## Na2PbSe4U (P2/m)
r2SCAN+rVV10 results
effective mass of electrons: 10.00 m₀

## RhScYZn (F-43m)
DFT (r2SCAN) results
cell volume per atom: 19.3 Å3/atom

## Ir2Zr (I4_1/amd)
DFT (r2SCAN) results
interband ε2 at 3 eV: 23
interband ε2 at 5 eV: 14

## La3NiPd (20-1) (C2/m), terminated by La over La, La and Ni
DFT (r2SCAN) results
half the trace of the surface stress tensor (tensile positive): 0.6 N/m

## K2NiZr2F12·6H2O (001) (P2_1/c), terminated by H over 2 F
r2SCAN+U results
surface formation energy: 0.36 J/m2

## Ba4Pd3 (I-43d)
DFT (r2SCAN) results
formation energy: -0.51 eV/atom

## MnNb2Ni3 (P6_3/mmc)
DFT (r2SCAN) results
shear modulus: 104 GPa
tensile modulus: 265 GPa
Poisson's ratio σ: 0.27
density: 8.72 g/cm^3
K: 196 GPa
universal anisotropic index: 0.06

## B2F8Mg (C2/m), conduction electrons
HSE06 with spin–orbit coupling results
S (600 K, doping 1e+18 cm⁻³): -524 μV/K
S (600 K, doping 1e+19 cm⁻³): -327 μV/K
S (600 K, doping 1e+20 cm⁻³): -146 μV/K

## B1 HoSe
DFT (r2SCAN) results
real permittivity ε′ at 633 nm: -6.3
imaginary part of the dielectric function at 633 nm: 2.1

## AuPSr (P6_3/mmc)
DFT (r2SCAN) results
calculated SOC-corrected band gap: 0.00 eV

## Al3InNb12 (Pmmm), ε_[010] = +1.5%, uniaxial
DFT (r2SCAN) results
strain energy Es: 1.804 meV atom⁻¹
axial stress under uniaxial loading (tensile positive): 2.733 GPa

## Cl6MnRb2Sn (Fm-3m)
r2SCAN+U+rVV10 results
effective mass of electrons: 0.55 m₀

## HfSi4Ti3 (Pm)
DFT (r2SCAN) results
CIELAB lightness L*: 75
a*: 1
CIE 1976 b* coordinate: 4
C* value in CIELAB color space: 4

## WNi2Si3 (Pmc21)
PET-OMat-S (machine-learned potential) results
formation energy: -0.36 eV/atom

## TbTc2 (0001) (P6_3/mmc), terminated by half a layer of Tc over Tb
DFT (r2SCAN) results
perpendicular relaxation of the outermost technetium atoms away from the slab's central plane: -0.45 Å

## Pm-3n Nb3Ge(110) deposited on F-43m TiNiSn(110)
r2SCAN+rVV10 results
smallest cross-interface atomic separation: 2.44 Å
dipole-induced potential shift at the interface: -0.650 eV

## C14H4N4O2S2 (P2_1/c)
hybrid DFT (HSE06) results
calculated minimum direct band gap: 2.15 eV
calculated SOC-corrected band gap: 2.11 eV

## beta-InSe (P63/mmc), -0.5% uniaxial strain along [11-20]
rVV10 results
lowest optical phonon frequency at Γ (imaginary shown as negative): 16.27 1/cm

## CoF2 (P4_2/mnm)
LAK results
cell volume per atom: 11.8 Å3/atom
lab value: volume = 11.68 Å³/atom (diffraction)

## Br6I2PdRb (P1)
r2SCAN+rVV10 results
zz component of the Rb electric-field-gradient tensor in its principal axis system: -1.87 ×10²¹ V/m²
EFG asymmetry parameter η at the Rb site: 0.60
Rb quadrupolar coupling constant CQ (absolute value): 6.04 MHz
highest nuclear quadrupole resonance frequency of rubidium: 3.19 MHz

## Pm-3m YbHg(110) deposited on P6_3/mmc Mg(10-11)
r2SCAN+rVV10 results
separation work: 1.66 J/m2
smallest cross-interface atomic separation: 2.91 Å
ΔΦ (film relative to the substrate): -0.447 eV

## CaLaRh4 (F-43m)
DFT (r2SCAN) results
shear modulus: 48.5 GPa
tensile modulus: 131 GPa
Poisson's ratio σ: 0.35
density: 8.96 g/cm^3
K: 141 GPa
universal anisotropic index: 0.24

## AuCuLi4Sb2 (P-4m2)
DFT (r2SCAN) results
D(EF) with spin-orbit interaction: 0.006 per eV per atom

## CoSn (C2/m)
DFT (r2SCAN) results
magnetization M: 0.00 Bohr magnetons per atom

## NiSiZr (Pnma)
DFT (r2SCAN) results
Zr 4d partial density of states at the Fermi level per eV per Zr atom: 0.22
Ni 3d partial density of states at the Fermi level per eV per Ni atom: 0.18
Si 3p partial density of states at the Fermi level per eV per Si atom: 0.057

## Y2CoSi (P21/m)
DFT (r2SCAN) results
number of electrons in occupied 4d states per Y atom: 2.1
occupied Y 4d band centre relative to EF: -1.83 eV
number of electrons in occupied 3d states per Co atom: 7.8
occupied Co 3d band centre relative to EF: -1.99 eV
number of electrons in occupied 3p states per Si atom: 3.3
occupied Si 3p band centre relative to EF: -2.40 eV

## Li6S2Se (I4/mmm), (001) biaxial strain, ε = -1.5%
DFT (r2SCAN) results
calculated direct band gap: 3.940 eV

## Ba2FO3Rh (P4/nmm), at T = 300 K
DFT (r2SCAN) results
a-axis phonon thermal conductivity κph: 4.0 W/m-K
κph ∥ b: 4.0 W/m-K
lattice thermal conductivity κl in the c direction: 1.2 W/m-K

## Al3Ni2Pt (P4/mmm)
PET-OMat-S (machine-learned potential) results
lowest optical phonon frequency at Γ (imaginary shown as negative): 82.41 1/cm

## cubic CaF2, (110) biaxial strain, ε = +1.5%
HSE03 results
calculated E_gap: 8.94 eV
lab value: unstrained CaF2 (Fm-3m): band gap = 12.1 eV

## Cu2Au2Zn3 (R-3m)
DFT (r2SCAN) results
interband ε2 at 0.5 eV: 57
interband ε2 at 0.75 eV: 25
interband ε2 at 1 eV: 11
interband ε2 at 1.25 eV: 5.9
interband ε2 at 1.5 eV: 4.5
interband ε2 at 2 eV: 4.8

## Sb2TeSe2 (R3m), electrons
r2SCAN with spin–orbit coupling results
remark: The undoped crystal's own electrons and holes change the coefficient by 10 μV/K or more up to 10¹⁹ per cm³ at 600 K and up to 10¹⁹ at 900 K, and the second set's often at heavier doping and lower temperature too. Those values, of which some even have their sign reversed, hang on the gap, and on giving electrons and holes the same relaxation time. r2SCAN usually makes a gap too narrow. HSE06 gives these bands a gap of 0.32 eV
S (300 K, doping 1e+18 cm⁻³): -305 μV/K
S (300 K, doping 1e+19 cm⁻³): -130 μV/K
S (300 K, doping 1e+20 cm⁻³): -54 μV/K